Computed values

[r2SCAN and HSE06] CaCuGe2O6 in P21/c: low-frequency dielectric constant = 10.7
[r2SCAN+U and HSE06] BiMg2FeO6 in R3: low-frequency dielectric constant = 14.7
[r2SCAN+D3(BJ)] Zn6HfO8 in Fm-3m: low-frequency dielectric constant = 23.2
[r2SCAN and HSE06] bandylite (Cu[B(OH)4]Cl): low-frequency dielectric constant = 6.4
[DFT (r2SCAN)] Y2Sc4S9 in P-3c1: low-frequency dielectric constant = 19.0
[r2SCAN and r2SCAN+rVV10] ordered Mg0.5Cd0.5Te in Pmn21: low-frequency dielectric constant = 8.6
[r2SCAN+rVV10, with HSE06's ε∞] BaSm2CuO5 in Pnma: low-frequency dielectric constant = 17.9 [experiment: static permittivity = 19.6 (ceramic, at 11.36 GHz)]
[r2SCAN and r2SCAN+rVV10] LiUO2(AsO4)·4H2O in P4/n: low-frequency dielectric constant = 6.3
[r2SCAN+D3(BJ)] Ca2P2O7 in C2/m: low-frequency dielectric constant = 7.2 [experiment: Ca2P2O7 (α, P21/c): static permittivity = 7.8 (ceramic, microwave frequency)]
[DFT (PBEsol)] LiTaIrAl in F-43m, (001)-plane biaxial strain: +1.5% (remark: doubtful): low-frequency dielectric constant = 34.0
[r2SCAN+U] WO3 in Pbcn: low-frequency dielectric constant = 81.6 [experiment: WO3 (P21/c): static permittivity = 300]
[r2SCAN+D3(BJ)] AlGaP2 in Pmn21: low-frequency dielectric constant = 10.1
[r2SCAN+D3(BJ)] CsCuC2 in P42/mmc, uniaxial [110] strain of +1.5%: low-frequency dielectric constant = 6.8
[DFT (r2SCAN)] β-Si3N4, [0001], [1-100] shear strain component = +3.38%: low-frequency dielectric constant = 7.7 [experiment: unstrained Si3N4 (P63/m): static permittivity = 7.9 (ceramic, hot-pressed, at 10 GHz)]
[r2SCAN and r2SCAN+rVV10] BaCu2SiSe3S in P1: low-frequency dielectric constant = 13.5
[DFT (PBEsol)] SrO2 in Cmcm, uniaxial [100] strain of -3%: low-frequency dielectric constant = 7.0
[DFT (r2SCAN)] Sr9Cu2Zn4O14 in C2/m: low-frequency dielectric constant = 12.5
[DFT (r2SCAN)] Cs3K2AuSb2 in R-3m: low-frequency dielectric constant = 12.0
[DFT (r2SCAN)] CuInZrSe2S in Cmcm: low-frequency dielectric constant = 59.7
[r2SCAN+U and HSE06] Y3CoO6 in Cmc21: low-frequency dielectric constant = 14.6
[DFT (r2SCAN)] Sr6Al4As5P3 in P1: low-frequency dielectric constant = 15.3
[r2SCAN+U] orthorhombic NdCoO3 in Pnma: low-frequency dielectric constant = 19.3
[DFT (PBEsol)] InAsO3 in R3m: low-frequency dielectric constant = 7.9
[r2SCAN and r2SCAN+rVV10] K2ZnBr4 in P21: low-frequency dielectric constant = 6.2
[DFT (r2SCAN)] InB4PSb2As2 in P1: low-frequency dielectric constant = 13.2
[DFT (PBEsol)] SnS2 in I-42d: low-frequency dielectric constant = 10.1 [experiment: SnS2 (P-3m1): static permittivity = 6.2 (along c)]
[r2SCAN+U and HSE06] (VO)2P2O7 in Pbcn: low-frequency dielectric constant = 7.6
[r2SCAN+U, with HSE06's ε∞] Cr4Ti5GeO18 in P-1: low-frequency dielectric constant = 24.6
[r2SCAN+D4] CdIn2SiO6 in R3, (0001)-plane biaxial strain: +2.25%: low-frequency dielectric constant = 14.8
[DFT (r2SCAN)] CaYAl3O7 in P21: low-frequency dielectric constant = 12.5
[DFT (PBEsol)] K2CdSiSe4 in I-42m: low-frequency dielectric constant = 9.2
[DFT (r2SCAN)] RbErO2 in R-3m: low-frequency dielectric constant = 14.1